[r²SCAN+rVV10 and r²SCAN] downeyite (selenium(IV) oxide): strongest Raman line = 874 cm-1, strongest Raman line percent of area = 28, strongest Raman line efficiency = 890 ×10⁻⁹ per cm per sr, total Raman efficiency = 3200 ×10⁻⁹ per cm per sr, mean electronic permittivity = 3.92
[r²SCAN + SOC] Co3Al (space group P4/mmm): orbital moments (spins along c, Al) = -0.002 μB, orbital moments (spins along a, Al) = -0.002 μB
[HSE06] TiNbAgAl5 intermetallic (space group P4/mmm, No. 123), same cell size and shape as TiNbCuAl5: calculated band gap = 0.00 eV
[r²SCAN] Ca6Mg3In intermetallic (space group P21/m, No. 11): mean Bader charge (Ca) = 1.17 e, mean Bader charge (Mg) = -1.50 e, mean Bader charge (In) = -2.56 e
[GAM] wollastonite-type calcium metagermanate, point defect Sr_Ca (site 3 of 3), 1/6 substitution (remark: doubtful: it includes the strain energy of another functional's geometry): substitution energy = 0.17 eV
[r²SCAN+rVV10] Si(SO4)2 (space group R-3): volume = 11.1 Å³ per atom
[r²SCAN] Cr3PdP4 (space group Pm) (remark: metallic, and in good metals electrons carry most of the heat): bulk over shear modulus = 1.38, longitudinal sound speed = 5.81 km/s, transverse sound speed = 3.52 km/s, mean sound speed = 3.89 km/s, Debye temperature = 481 K, minimum lattice thermal conductivity = 1.2 W/(m K)
[r²SCAN] indium aluminum arsenide (InAl5As6) (space group C2, No. 5): formation energy = -0.59 eV per atom
[r²SCAN+U] Sr2Cu(BO3)2 (space group C2/m): formation energy = -2.70 eV per atom
[r²SCAN] In2SnSe (space group I-42d) (remark: without LO-TO splitting): highest zone-center phonon frequency = 195 cm⁻¹
[r²SCAN] hexagonal cupric sulfide: states at the Fermi level = 0.28 per eV per atom
[r²SCAN+rVV10] gold scandium selenide (AuScSe2) (space group R-3m, No. 166): mean electron effective mass = 0.33 electron masses
[r²SCAN] BaAg2 intermetallic (space group P6/mmm, No. 191): elastic constant (C11) = 69.4 GPa, elastic constant (C12) = 38.2 GPa, elastic constant (C13) = 24.2 GPa, elastic constant (C33) = 39.7 GPa, elastic constant (C44) = 18.6 GPa
[r²SCAN] Rb3Pa2H2O5 (space group I4/mmm, No. 139): plasma frequency = 0.26 eV, rms Fermi velocity = 0.19 ×10⁵ m/s, resistivity times mean free path = 168 ×10⁻¹⁶ Ω m², lowest plasma frequency = 0.03 eV, highest plasma frequency = 0.31 eV, resistivity times mean free path along best axis = 113 ×10⁻¹⁶ Ω m²
[r²SCAN] lithium cobalt arsenide (LiCoAs) (space group P4/nmm, No. 129) (remark: without LO-TO splitting): highest zone-center phonon frequency = 346 cm⁻¹
[r²SCAN] BaAl2Si2 (space group Pnma), (100) surface: surface energy = 0.87 J/m²
[r²SCAN] double perovskite strontium copper tungstate: highest phonon frequency = 842 cm-1, mean phonon frequency = 312 cm-1, Debye temperature of the mean phonon frequency = 599 K, widest phonon gap = 67 cm-1, zero point energy = 58.1 meV/atom, isochoric specific heat at 298 K = 0.387 J/(g K) [experimental value: Debye temperature 361 K (polycrystal, calorimetric, T^3 term of the heat capacity below 10 K)]
[r²SCAN] gadolinium nickel antimonide (Gd3NiSb3) (space group Imm2, No. 44): largest atomic moment = 7.05 μB, magnetisation = 0.00 T, size of the spin polarisation at Fermi level = 0.00 %, lead of parallel spins over the best other order = -7 meV per magnetic atom
[HSE06] CuTe2Br (space group P21/c, No. 14): calculated layer band gap = 1.87 eV
[HSE06] YAlTe3 (space group Ama2): calculated least direct gap = 1.65 eV, calculated band gap with spin-orbit coupling = 1.42 eV, calculated least direct gap with spin-orbit coupling = 1.45 eV
[G₀W₀@r²SCAN] LiLaNd3AlO8 (space group Amm2, No. 38) (remark: 4f levels left out): least direct gap by G0W0 from r2SCAN = 4.46 eV, excess of the least direct gap over the band gap by G0W0 from r2SCAN = 0.00 eV
[r²SCAN] Zr4Ti2In2C3Bi2 (space group P-3m1, No. 164): density = 7.62 g/cm³, energy above competing phases = 40 meV/atom, cohesive energy = 5.66 eV/atom, states at Fermi level = 0.38 per eV per atom
[r²SCAN] Y2Au3GaAl4 intermetallic (space group P-4m2, No. 115): width of hyperbolic range = 0.00 eV, mean interband ε2 from 800 to 2500 nm = 27
[r²SCAN] cerium rhodium silicide (Ce2RhSi3) (space group P6/mmm, No. 191): net magnetic moment = 0.21 μB per atom